crystal; symmetry; case; theory; remark; result; observed
orthorhombic Na₂SiN₂; Ibam; -; r²SCAN; without LO-TO splitting; highest Γ-point phonon frequency 875 cm⁻¹; -
orthorhombic InCl; Cmcm; -; optB86b-vdW; -; "mass density 4.33 g/cc; signed distance to the hull of all other phases (positive above) -17 meV/atom"; density 4.18 g/cm³ (red form)
CsLi(ClO4)2; C2; -; HSE; -; V/N 18 Å³ per atom; -
cubic BeWO₄; F-43m; -; r²SCAN; doubtful; orientationally averaged effective hole mass (harmonic average) 2.234 m₀; -
monoclinic YCoSb₂; C2/c; no spin; r²SCAN; -; V/N 22 Å³ per atom; -
tetragonal MnSe; P4/nmm; -; r²SCAN; -; "mass density 4.49 g/cc; cohesive energy per atom 3.78 eV/atom"; "MnSe (Fm-3m): cohesive energy 680 kJ/mol (heats of formation); MnSe (α, NaCl type, Fm-3m): density 5.456 g/cm³ (X-ray lattice constant)"
rhombohedral ordered In₀.₂Ga₀.₆Al₀.₂P; R3m; neutral In-on-P antisite defect (site 3 of 5), 40-atom cell, from the pure elements; r²SCAN+D3(BJ)-ATM; doubtful: it includes the strain energy of another functional's geometry; E_f 3.7 eV; -
trigonal Sb₂SeS₂; P3m1; -; HSE; -; theoretical E_gap 0.9 eV; Sb2SeS2 (alloy, Pnma): band gap 1.42 eV (film, optical transmission)
trigonal Y₂AlN₃; P-3m1; at 8 GPa; GLLB-SC; -; orientationally averaged effective hole mass (harmonic average) 0.455 m₀; -
tetragonal EuSbS₂F; P4/nmm; -; r²SCAN+rVV10; the magnetic order is undecided; magnetic moment 1.4 μ_B/atom; -
tetragonal GaTaO₄; I4₁/amd; on the lattice of AlTaO4; PET-OMAD-S (machine-learned potential); without LO-TO splitting; highest Γ-point phonon frequency 980 cm⁻¹; -
rhombohedral CaLa₂O₂Se₂; R-3m; temperature: 300; Boltzmann equation in PET-MAD (on a structure that the potential relaxed and DFT didn't); -; phonon MFP at 50% of cumulative κL at 300 K from the Boltzmann transport equation with an MLIP 23.5 nm; -
monoclinic Cs₅Co₂O₇; P2₁/c; -; r²SCAN+U; -; "mass density 4.35 g/cc; signed distance to the hull of all other phases (positive above) 79 meV/atom; total DOS at the Fermi energy 0.72 per eV per atom"; -
orthorhombic LaIn₂I₅; Amm2; -; HSE06+D3; -; "theoretical min. direct gap 1.21 eV; mass density 5.59 g/cc"; -
rhombohedral ordered Cd₀.₅Zn₀.₅Te; R3m; -; r²SCAN+rVV10; -; magnetic moment 0.0 μ_B/atom; -
orthorhombic WTiCSi; Pmm2; -; PET-OMat-S (machine-learned potential); -; lowest optical-branch frequency at the BZ center (negative for an imaginary mode) 116.3 cm⁻¹; -
zinc-blende AlAs; F-43m; -; HSE06@PBE; -; theoretical E_gap 2.1 eV; band gap 2.16 eV (approximate)
rhombohedral Au₄Tl₃; R-3m; -; PBEsol, fully quasi-harmonic; -; direction-averaged CLTE (PBEsol, full QHA, T = 300 K) 23.3 ppm/°C; -
MnNiSi; Pnma; -; r²SCAN; -; "mass density 6.55 g/cc; cohesive energy per atom 4.71 eV/atom; total DOS at the Fermi energy 0.244 per eV per atom"; -
LuIrIn; P-62m; -; r²SCAN+rVV10; -; "highest Drude plasma frequency along any direction 4.25 eV; largest minus smallest principal plasma frequency 1.56 eV"; -
antiperovskite MgCNi₃; -; -; r²SCAN; -; density of electronic states g(E) within roughly 0.2 eV on either side of the Fermi level 0.842 states/eV per atom; -
NaI; Fm-3m; -; GGA-PBEsol; without LO-TO splitting; highest Γ-point phonon frequency 119 cm⁻¹; NaI (Fm-3m): highest zone-centre phonon 115 cm⁻¹ (film, far-infrared transmission)
orthorhombic NbWSi₄; Cmmm; -; PET-OMat-S (machine-learned potential); -; V/N 14 Å³ per atom; -
cubic MnC₂O₅; Fd-3m; -; r²SCAN+U+rVV10; -; "maximum local moment m_max 4.42 μ_B; spontaneous magnetization 0.86 T; ferromagnetic stabilization energy relative to the lowest competing magnetic order 1 meV per magnetic atom"; -
orthorhombic Sr₂Mn₂O₅; Pbam; +0.75% biaxial strain in the (010) plane; PBE+U; not the ground state; magnetic moment 0.9 μ_B/atom; -
hexagonal ReB2; P63/mmc; -0.5% uniaxial strain along [0001]; WC; -; density of electronic states g(E) within roughly 0.2 eV on either side of the Fermi level 0.207 states/eV per atom; -
Cu2As3P; R-3; -; r²SCAN; -; V/N 17 Å³ per atom; -
Pb2BiBrCl6; Immm; -; r²SCAN+rVV10; -; ΔHf -1.2 eV/atom; -
tetragonal ordered Cs₀.₈Rb₀.₂F; I4/m; -; r²SCAN; -; "STH binding energy 1.06 eV; depth of the hole polaron level 4.10 eV"; -
orthorhombic Cs₂AgCuBr₆; Cmmm; -; HSEsol; -; "mass density 4.98 g/cc; signed distance to the hull of all other phases (positive above) 29 meV/atom"; -
KSbCl6; C2/c; -; r²SCAN+rVV10; -; "maximum zone-center phonon frequency without the nonanalytic correction 356 cm⁻¹; wavenumber of the most intense Raman band in the 120–400 cm⁻¹ region 323 cm⁻¹; differential Raman cross-section per unit volume of the most intense peak between 120 and 400 cm⁻¹ 1461.3 10⁻⁹ per cm and steradian; total Raman scattering efficiency in the 120–400 cm⁻¹ range (excluding LO modes) 2082.2 10⁻⁹ per cm and steradian; integrated intensity of the strongest Raman peak between 120 and 400 cm⁻¹ relative to the whole spectrum 64 %"; -
BP (dopant: Be, doping density: 10^19.6/cm³, growth: 1100 °C at anion share 0.5); -; -; VASP (PBEsol with hybrid band edges); -; "log10 p (cm^-3) 19.59; acceptor level EA 0.0792 eV; log10 dopant solubility [cm^-3] 18.90; supersaturation of the dopant 0.394 eV"; -